The measured ionization potential of Dy is 573 kJ/mol. What is the ionization potential of Th? It is 609 kJ/mol. Sr has an ionization potential of 549 kJ/mol. In the gas phase, Sb has an ionization potential of 831 kJ/mol as a free atom.